First-principles data

CHfSbZr (P63mc, no. 186) | PET-OMat-S (machine-learned potential) | bulk elastic modulus: 137 GPa
FeO4V2 (C2/c, no. 15) | HSE | largest absolute integrated magnetization in any Fe atomic sphere: 3.33 Bohr magnetons | largest absolute integrated magnetization in any V atomic sphere: 1.53 Bohr magnetons [measured: FeO4V2 (spinel, Fd-3m): ordered moment = 0.85 μB (for V)]
Al2RhSrZn (I4mm, no. 107) | r²SCAN | atomic volume: 20.0 A^3/atom
AgS2Tl (R-3m, no. 166) | rMS-RPBEl | density of states N(E) averaged over approximately EF ± 0.2 eV: 0.465 states/eV per atom | average Fermi velocity: 4.414 10⁵ m/s
PaRb2Te4Tl (P2/m, no. 10) | r²SCAN+rVV10 | atomic volume: 39.6 A^3/atom
NaBa6In2O6 (I4/mmm) | r²SCAN | density: 5.73 g/cm3 | decomposition energy (negative if stable): 60 meV/atom | cohesion energy: 4.54 eV atom⁻¹ | DOS at the Fermi level: 0.10 per eV per atom
Zn3Al9S16 (R3m) | r²SCAN (remark: metallic, and in good metals electrons carry most of the heat) | B/G: 2.45 | longitudinal sound velocity: 6.82 km/s | transverse elastic wave velocity vt: 3.51 km/s | Debye sound velocity vD: 3.93 km/s | Debye temperature: 446 K | minimum phonon thermal conductivity: 1.1 W m-1 K-1
IGZO (InGaZnO4) (P2/m, no. 10), V_Ga center, ordered alloy | PBE0 (remark: v_Ga can rearrange into a lower defect) | metastable (−/2−) level relative to the valence band maximum: 1.85 eV | metastable (2−/3−) level relative to the valence band maximum: 2.00 eV
LuNNiSi (P4/nmm, no. 129) | GGA-PBEsol | density of states N(E) averaged over approximately EF ± 0.2 eV: 0.311 states/eV per atom | Hill-averaged shear modulus GH: 77.97 GPa | polycrystalline Young's modulus (Hill): 202.9 GPa | elastic stiffness c11: 208.6 GPa | elastic stiffness c12: 143.0 GPa | elastic stiffness c13: 126.6 GPa
PbSiSn2 (P-6m2, no. 187), -2% axial strain in the [0001] direction | r²SCAN | lowest q = 0 optical phonon frequency ν_opt (minus sign if imaginary): 18.49 1/cm
P11Pd12S13 (P1, no. 1), (001) surface plane, slab: large | RPBE | E_ads(H) from RPBE: -0.65 eV | E_ads(S) from RPBE: 0.55 eV | ΔE_H* − ΔE_S* (RPBE): -1.20 eV
MgS3V2 (P63/mmc, no. 194) | r²SCAN | density: 3.73 g/cm3 | decomposition energy (negative if stable): 42 meV/atom | cohesion energy: 4.72 eV atom⁻¹
BrMoSe4 (P-1, no. 2) | r²SCAN+rVV10 | unsigned quadrupole coupling constant (QCC) of Br: 214 MHz | maximum bromine nuclear quadrupole resonance (NQR) frequency: 109 MHz
MnPdRhZn (F-43m, no. 216) | r²SCAN | ε2 at 3 eV excluding the intraband (Drude) term: 13 | ε2 at 5 eV excluding the intraband (Drude) term: 7.0
Dy4O4Se3 (Amm2, no. 38) | r²SCAN shifted to the HSE06 gap (remark: 4f levels left out) | computed excess of the optical onset over the energy gap: 0.30 eV | lowest photon energy with direct absorption coefficient α_dir ≥ 10 μm⁻¹: 2.38 eV | α_dir(589 nm): 0.00 per μm | ideal solar cell efficiency for a 0.5 μm thick absorber with direct absorption only: 14.0 %
AlPt2Sn (P21/m, no. 11) | r²SCAN | occupation n_5d per Pt atom: 9.0 | centroid of the occupied Pt 5d PDOS (EF = 0): -3.93 eV | occupation n_3p per Al atom: 2.0 | centroid of the occupied Al 3p PDOS (EF = 0): -4.30 eV | occupation n_5s per Sn atom: 1.5 | centroid of the occupied Sn 5s PDOS (EF = 0): -7.61 eV